Formula	Space group	System	Method	Remark	Highest-frequency Γ mode without LO–TO splitting [cm⁻¹]	measured
AlBr4Li	Cmcm	-	DFT (LDA)	without LO-TO splitting	431	-
InTe-II	-	-	DFT (r2SCAN)	without LO-TO splitting	82	-
PtTa2W	P4/mmm	-	DFT (r2SCAN)	without LO-TO splitting	189	-
antifluorite K2Te	-	-	PET-OMAD-S (machine-learned potential)	without LO-TO splitting	108	-
OSn	-	nanosheet, biaxially strained in plane by +1%	vdW-DF-cx	without LO-TO splitting	587	-
AsIn4P3	P-43m	-	PET-OMAD-S (machine-learned potential)	without LO-TO splitting	314	-
RbGa(SeO4)2	P321	-	DFT (r2SCAN)	without LO-TO splitting	976	-
RhTaW2	P4/mmm	-	DFT (r2SCAN)	without LO-TO splitting	220	-
HgO4W	C2/c	-	r²SCAN+D4	without LO-TO splitting	939	highest zone-centre phonon 924 cm⁻¹ (powder, Raman scattering at ambient pressure)
tetragonal H2Ti	-	P = 9 GPa	DFT (PBEsol)	without LO-TO splitting	1449	-
fluorite-type F2Pb	-	-	DFT (PBE)	without LO-TO splitting	240	highest zone-centre phonon 257 cm⁻¹ (300 K, Raman scattering)
CdTi2	I4/mmm	under biaxial strain of -0.8% in the (001) plane	DFT (r2SCAN)	without LO-TO splitting	283	-
Al2GaP2Sb	P3m1	-	DFT (PBEsol)	without LO-TO splitting	412	-
AlWRuC	P-6m2	-	PET-MAD-S 1.6 (machine-learned potential)	without LO-TO splitting	654	-
C3N6Y2	C2/m	-	r²SCAN+D4	without LO-TO splitting	2108	-
AgAlIrTi	F-43m	-	DFT (PBEsol)	without LO-TO splitting	277	-
Heusler GaHfNi2	-	-	DFT (PBEsol)	without LO-TO splitting	197	-
Al2AsSb	P-4m2	-	DFT (r2SCAN)	without LO-TO splitting	364	-
AgPtZr2	P4/mmm	-	PET-OMat-S (machine-learned potential)	without LO-TO splitting	184	-
CdPb2S3	P-3m1	-	DFT (LDA)	without LO-TO splitting	252	-
Cu2HfIn	Fm-3m	-	DFT (PBEsol)	without LO-TO splitting	176	-
KCaCoH6	F-43m	-	DFT (r2SCAN)	without LO-TO splitting	1822	-
iodargyrite (AgI)	-	P = 2 GPa	DFT (r2SCAN)	without LO-TO splitting	132	AgI (P63mc): highest zone-centre phonon 112 cm⁻¹ (nanostructure, Raman scattering)
HgRb2Te2	Ibam	-	DFT (r2SCAN)	without LO-TO splitting	130	-
heazlewoodite (Ni3S2)	-	-	PET-OMAD-S (machine-learned potential)	without LO-TO splitting	362	highest zone-centre phonon 351 cm⁻¹ (Raman)
CdCu2S4Si	Pmn21	-	r²SCAN+rVV10	without LO-TO splitting	524	-
breithauptite (NiSb)	-	P = 10 GPa	PET-OMat-S (machine-learned potential)	without LO-TO splitting	303	-
AlAs8B7	Imm2	-	PET-OMat-S+D3(BJ) (machine-learned potential)	without LO-TO splitting	971	-
IrRu	P4/mmm	lattice fixed to that of NbIr	DFT (LDA)	without LO-TO splitting	104	-
C2HfSi	P-4m2	-	PET-MAD-S 1.6 (machine-learned potential)	without LO-TO splitting	749	-
GeSi2Sn	P-4m2	uniaxial strain ε = -2% along [001]	DFT (PBEsol)	without LO-TO splitting	377	-
CoLiO2	P-3m1	-	r²SCAN+U	without LO-TO splitting	636	CoLiO2 (rhombohedral layered, R-3m): highest zone-centre phonon 595 cm⁻¹ (Raman spectroscopy)